Q: What does r2SCAN+rVV10 give for CsSrScBr6 in I-4?
A: The magnetic moment is 0.00 μB per atom.

Task: estimate the HSE06@PBE result for SiO2 (silicon(IV) oxide) in C2, monoclinic (+2% equibiaxial strain in (001)).
Answer: calculated smallest direct gap 7.314 eV
Experimentally, unstrained SiO2 (P42/mnm) has an optical gap of 8.75 eV (single crystal, 290 K, optical absorption threshold).

Q: What does MACE-MPA-0 (machine-learned potential) give for GaAl3O6 in R3?
A: The lowest optical phonon at the zone centre (negative if imaginary) is 209.4 cm⁻¹.

Q: What does GFN1-xTB (tight binding) give for GeSi7 in P-4m2, tetragonal?
A: The volume is 22.2 Å³ per atom.

Task: estimate the r2SCAN meta-GGA result for FeO5Ra3 in Ibam, orthorhombic.
Answer: energy to give off O2 5.44 eV per molecule and mass that the first step gives off as O2 1.0 %

Task: estimate the r2SCAN meta-GGA result for BaCaSr2 in F-43m, cubic.
Answer: density 2.68 g/cm³ and cohesive energy 1.90 eV/atom

Q: What does r2SCAN+rVV10 give for HgZn2S3 in Cmc21?
A: The lowest optical vibration at Γ is 36 cm⁻¹ and the highest vibration at Γ, with the longitudinal shift is 344 cm⁻¹.

Task: estimate the HSE06 hybrid DFT result for BeP2Zn2 in P42/nmc, tetragonal.
Answer: calculated least direct gap 1.13 eV